First-principles data

r2SCAN gives B82-Zr2Al in P63/mmc a plasma frequency of 3.91 eV, a rms Fermi velocity of 3.83 ×10⁵ m/s, a resistivity times mean free path of 12.7 ×10⁻¹⁶ Ω m², a lowest plasma frequency of 3.47 eV, a highest plasma frequency of 4.68 eV and a resistivity times mean free path along best axis of 9.44 ×10⁻¹⁶ Ω m².

r2SCAN+D3 predicts that α-Mn2O3 in Pbca has a spin moment of Mn of 3.31 μB. In experiments on Mn2O3 (Pbca), the ordered moment is 3.1 μB (for Mn, 2 K, neutron powder diffraction).